Calculated properties

1. Sr<sub>3</sub>SbAs (space group Pmmn, No. 59): DFT-HSE06 high-frequency relative permittivity 7.69, index of refraction (n) 2.77, Δn 0.058, optical reflectivity at photon energies below E<sub>g</sub> 0.221, electronic polarisability 29.0 Å³ per formula unit
2. antifluorite disodium sulfide: DFT-r2SCAN high-frequency relative permittivity 3.20, ionic dielectric constant 2.97, index of refraction (n) 1.79, Δn 0.000, optical reflectivity at photon energies below E<sub>g</sub> 0.080, electronic polarisability 6.97 Å³ per formula unit
3. sillenite bismuth silicon oxide: DFT-HSE06 high-frequency relative permittivity 4.98, index of refraction (n) 2.23, Δn 0.000, optical reflectivity at photon energies below E<sub>g</sub> 0.145, electronic polarisability 74.4 Å³ per formula unit; vs experiment: electronic permittivity = 5.7 (long-wavelength limit of the refractive index squared), refractive index = 2.53 (at 633 nm)
4. SnBrCl (space group Pnma, No. 62): DFT-HSE06 high-frequency relative permittivity 5.02, index of refraction (n) 2.24, Δn 0.234, optical reflectivity at photon energies below E<sub>g</sub> 0.147, electronic polarisability 11.6 Å³ per formula unit
5. ZrPtGe (space group F-43m, No. 216): DFT-HSE06 high-frequency relative permittivity 14.9, index of refraction (n) 3.86, Δn 0.000, optical reflectivity at photon energies below E<sub>g</sub> 0.347, electronic polarisability 11.5 Å³ per formula unit
6. BaCe<sub>2</sub>MnS<sub>5</sub> (space group I4/mcm, No. 140): r2SCAN and PBEsol+U high-frequency relative permittivity 7.34, ionic dielectric constant 15.1, index of refraction (n) 2.71, Δn 0.050, optical reflectivity at photon energies below E<sub>g</sub> 0.212, electronic polarisability 35.1 Å³ per formula unit
7. GePO3F (space group P21/c): r2SCAN and r2SCAN+rVV10 high-frequency relative permittivity 2.81, ionic dielectric constant 3.25, index of refraction (n) 1.68, Δn 0.076, optical reflectivity at photon energies below E<sub>g</sub> 0.064, electronic polarisability 7.59 Å³ per formula unit
8. Ba<sub>4</sub>MnRuO<sub>8</sub> (space group Cmmm, No. 65): r2SCAN+U and HSE06 high-frequency relative permittivity 4.85, ionic dielectric constant 14.9, index of refraction (n) 2.20, Δn 0.029, optical reflectivity at photon energies below E<sub>g</sub> 0.141, electronic polarisability 29.0 Å³ per formula unit